Simulation summary

PBE predicts that CN₂NbW₂ (P6̄m2) has a formation energy of -0.57 eV/atom.
r2SCAN gives B₄NiSc (Cmmm) a formation energy of -0.60 eV/atom.
PBE predicts that AlGaN₃Sc (P3m1) has a formation energy of -0.97 eV/atom.
r2SCAN+rVV10 gives silver indium ditelluride (Pmc2₁) a formation energy of -0.32 eV/atom. Experiment gives AgInTe2 (I-42d) a formation enthalpy of -115 kJ/mol (at 298 K, by electromotive force measurements).